{"compound": "Lu3GeSe2", "space_group": "Immm", "system": "on the lattice of Sc3GeSe2", "method": "optB86b-vdW", "calculated bandgap energy [eV]": 0.0}
{"compound": "PbTlO2Br", "space_group": "P21/m, #11", "method": "r2SCAN + spin-orbit coupling", "spin splitting of the valence band [meV]": 0.00, "k-linear spin-splitting coefficient of the valence band [eV Å]": 0.00, "conduction-band spin splitting [meV]": 0.00, "CB spin-splitting coefficient α [eV Å]": 0.00}
{"compound": "HgTe", "space_group": "Pmmn, #59", "method": "DFT-HSE06", "calculated bandgap energy [eV]": 0.5, "experiment": "HgTe (F-43m): band gap = 0 eV (a semimetal, at an unstated temperature)"}
{"compound": "InAsTe3", "space_group": "P21/m", "method": "r2SCAN+rVV10", "In 5s PDOS at EF (states/eV/In atom)": 0.001, "In 5p PDOS at EF (states/eV/In atom)": 0.001, "As 4s PDOS at EF (states/eV/As atom)": 0.008, "As 4p PDOS at EF (states/eV/As atom)": 0.005, "Te 5s PDOS at EF (states/eV/Te atom)": 0.00, "Te 5p PDOS at EF (states/eV/Te atom)": 0.034}